DFT results

Al1 In1 Sb2 [P3m1], (11-20) biaxial strain, ε = +4.5% by SCAN -> atomic volume 34.0 Å^3/atom
In4AlN2P3 [R3m] by SevenNet-l3i5 (machine-learned potential) -> atomic volume 20.6 Å^3/atom
C1 F1 Mg1 O3 Rb1 [P-62m] by DFT-r2SCAN -> atomic volume 13.2 Å^3/atom; vs lab value: volume = 13.21 Å³/atom (293 K, diffraction)
O12 Sr1 W4 [Im-3m] by r2SCAN+rVV10 -> atomic volume 13.3 Å^3/atom
IrCu2 [P-3m1] by rSCAN -> atomic volume 12.7 Å^3/atom
Ge1 La2 P3 Pd4 [P-4m2] by DFT-r2SCAN -> atomic volume 18.3 Å^3/atom
Cl6 In2 Np1 Tl1 [C2/m] by r2SCAN+rVV10 -> atomic volume 33.1 Å^3/atom
Ti2Mn2Fe2GaAl [P-4m2] by DFT-r2SCAN -> atomic volume 13.7 Å^3/atom
Ti2V2Mo [C2/m] by DFT-r2SCAN -> atomic volume 15.3 Å^3/atom
Cu1 Ta1 W2 [Fm-3m] by EAM (force field) -> atomic volume 15.5 Å^3/atom
CuVO3 [Im-3], -1% biaxial strain in the (001) plane by SevenNet-l3i5 (machine-learned potential) -> atomic volume 9.9 Å^3/atom
Gd-211 (BaGd2CuO5) [Pnma] by r2SCAN+U -> atomic volume 14.2 Å^3/atom; vs lab value: volume = 14.16 Å³/atom (diffraction)
I2 Mo1 O2 [C2/c], external pressure of 2 GPa by rVV10 -> atomic volume 24.0 Å^3/atom
Ba2 Cu1 Pd6 Si1 [C2/m] by DFT-r2SCAN -> atomic volume 20.9 Å^3/atom
Be2 Cd1 Te4 Zn1 [P3m1] by HISS+SOC -> atomic volume 26.8 Å^3/atom
Ag3 Cu1 Se2 [R32] by DFT (LDA) -> atomic volume 19.5 Å^3/atom
Ge1 Pb2 Si1 [R3m] by DFT-r2SCAN -> atomic volume 30.8 Å^3/atom
Al2 Cu1 Ga1 La1 [I4mm] by DFT (LDA) -> atomic volume 18.4 Å^3/atom
Ga3 La4 [R-3] by DFT-r2SCAN -> atomic volume 28.0 Å^3/atom
Ga7 In1 S1 Se7 [P3m1], (0001) biaxial strain, ε = +3% by PET-OMAD-S+D3(BJ) (machine-learned potential) -> atomic volume 24.1 Å^3/atom
S1 Se1 Zn2 [P-4m2] by DFT-HSE06 -> atomic volume 21.5 Å^3/atom
Ba3In2As4 [Pnnm] by HSEsol -> atomic volume 31.7 Å^3/atom
Au1 Hf2 Pt9 [P4/mmm] by DFT-r2SCAN -> atomic volume 16.0 Å^3/atom
Ge1 La2 Se1 [I41/amd] by DFT-r2SCAN -> atomic volume 29.9 Å^3/atom